Simulation summary

Formula; Space group; Case; Theory; Remark; V/N [Å³/atom]; expt.
RhGeS; P21/c, #14; -; DFT (PBEsol); -; 16; -
CaBiS2Br; C2/m, #12; biaxially strained by +1% in the (010) plane; r2SCAN meta-GGA; -; 28; -
BaPt2Si; P63/mmc, #194; -; DFT (PBEsol); -; 22; -
Cd5HgS3Te3; Cm, #8; biaxially strained by -0.8% in the (001) plane; Stillinger-Weber (force field); -; 29; -
BaMg2O3; Cmc21; -; r2SCAN meta-GGA; -; 15; -
SrNbWO6; P212121, #19; -; r2SCAN meta-GGA; -; 13; -
La5Si2As; I4/mcm, #140; -; r2SCAN meta-GGA; -; 28; -
Ag8Ge4OSe4S7; P1, #1; -; r2SCANh; -; 23; -
CsCl-type ZrRu; -; -; HSE06 hybrid DFT; -; 17; volume 17.16 Å³/atom (diffraction)
Na3AlP2; Ibam, #72; -; DFT (PBEsol); -; 22; volume 22.63 Å³/atom (diffraction)
Pd2Cu3Ni2; R3m, #160; -; EAM (force field); -; 13; -
PtCu2Zn5; I4/mmm; -; r2SCAN meta-GGA; -; 13; -
2H-niobium diselenide; P63/mmc, #194; -; rVV10; -; 23; volume 21.44 Å³/atom (diffraction)
Ba8MgIn2; C2/m, #12; -; r2SCAN meta-GGA; -; 49; -
La6AgIn; I4/mmm, #139; -; r2SCAN meta-GGA; -; 33; -
Sr3Ca5Ru2N8; P1; -; r2SCAN meta-GGA; -; 16; -
GaB5N6; P-62m, #189; -; r2SCAN+rVV10; -; 10; -
ScInN2; Pmmn, #59; -; OFR2; -; 12; -
FePd4Cu5; P4/mmm; -; r2SCAN meta-GGA; -; 13; -
SrCaAs2P4; P1; -; DFT (PBEsol); -; 22; -
C15 TaCo2; Fd-3m; -; HSE06 hybrid DFT; doubtful; 14; volume 12.59 Å³/atom (diffraction)
Ca4LaGa5; P4/mmm, #123; -; r2SCAN meta-GGA; -; 25; -
312 MAX phase Ti3SnC2; -; -; r2SCAN meta-GGA; -; 13; -
LaHgGa; P63/mmc, #194; -; r2SCAN+D3(BJ); -; 25; -